DFT-r2SCAN predicts that monoclinic Mg2Pd3Au4 in C2/m has a V/N of 16.4 Å3/atom.
DFT-r2SCAN gives orthorhombic K2Mo2O5(SeO3)2 in Pnma a V/N of 15.0 Å3/atom.
DFT-r2SCAN predicts that Ta6Nb3Te2S3 in P21/m has a V/N of 19.1 Å3/atom.
DFT-r2SCAN gives MgHg2ZnS4 in I-42m a V/N of 23.4 Å3/atom.
r²SCAN+U predicts that orthorhombic Sr3Ni2CmO8 in Amm2 has a V/N of 12.6 Å3/atom.
r²SCAN+U gives Ca2CrO4 in Pna21 a V/N of 12.8 Å3/atom.
DFT-PBEsol predicts that rhombohedral K3RbBeP2 in R3m has a V/N of 32.2 Å3/atom.
DFT-PBEsol gives hexagonal NbMoC2 in P-6m2 a V/N of 10.7 Å3/atom.
PBEsol+D3 predicts that Ge3As2Sb in C2/m (+1.5% biaxial strain in the (001) plane) (remark: doubtful: it relaxed to a cell whose proportions differ from the given one's by over 8%) has a V/N of 24.6 Å3/atom.
r²SCAN+U predicts that trigonal SrZnCoF6 in P-31c has a V/N of 14.2 Å3/atom.
r²SCAN+SOC predicts that TaW2Mo in Imm2 has a V/N of 16.3 Å3/atom.
DFT-r2SCAN predicts that Ti4Zn5Ga in C2/m has a V/N of 15.2 Å3/atom.
SevenNet-l3i5 (machine-learned potential) gives GdLaON in P2/m a V/N of 16.3 Å3/atom.
DFT-PBEsol predicts that orthorhombic AgCuHgGeSe4 in Ama2 (-2.4% uniaxial strain along [100]) has a V/N of 24.5 Å3/atom.
DFT-r2SCAN gives tetragonal Sc2Zn2In in P4/mbm a V/N of 19.3 Å3/atom.
r²SCAN+rVV10 gives trigonal CsAgAl2Cl8 in P-3 a V/N of 26.9 Å3/atom.
DFT-r2SCAN gives orthorhombic NiPdSn8 in C222 a V/N of 23.5 Å3/atom.
DFT-r2SCAN predicts that cubic NdNi4Cd in F-43m has a V/N of 14.7 Å3/atom.
DFT-r2SCAN predicts that NiCu3 in Cmmm has a V/N of 11.1 Å3/atom.
PET-OMAD-S (machine-learned potential) gives tetragonal CsLiSe in P4/nmm a V/N of 27.9 Å3/atom.
DFT-PBEsol predicts that monoclinic Mo3Ni2AgAl15 in Cm has a V/N of 15.2 Å3/atom.
DFT-r2SCAN gives MgIn2Ga3 in C2/c a V/N of 21.2 Å3/atom.
DFT-r2SCAN predicts that tetragonal Ba2MgPt4In3 in P-4m2 has a V/N of 24.3 Å3/atom.
DFT-r2SCAN predicts that tetragonal Fe4Ir in I4/m has a V/N of 12.4 Å3/atom.
DFT-r2SCAN predicts that NdOs4As12 in Im-3 has a V/N of 18.5 Å3/atom.
r²SCAN+SOC gives orthorhombic TaAg2 in Cmcm a V/N of 17.2 Å3/atom.
DFT-r2SCAN predicts that tetragonal SrMgIn6 in P4/mmm has a V/N of 28.3 Å3/atom.
DFT-PBEsol gives ZrMoSi in P-62m a V/N of 16.4 Å3/atom.
optB88-vdW predicts that orthorhombic ZrSbSe in Immm has a V/N of 23.8 Å3/atom.
r²SCAN+rVV10 predicts that CdSe2O5 in P21/c has a V/N of 15.0 Å3/atom. In experiments on CdSe2O5 (C2/c), the volume is 14.89 Å³/atom (298 K, diffraction).
PET-OMat-S (machine-learned potential) predicts that Ni3Fe in I4/mmm has a V/N of 11.0 Å3/atom. Measurements on Ni3Fe (Pm-3m) find a volume of 11.14 Å³/atom (diffraction).
DFT-HSE06 gives monoclinic Sn5SiN8 in Pm a V/N of 15.2 Å3/atom.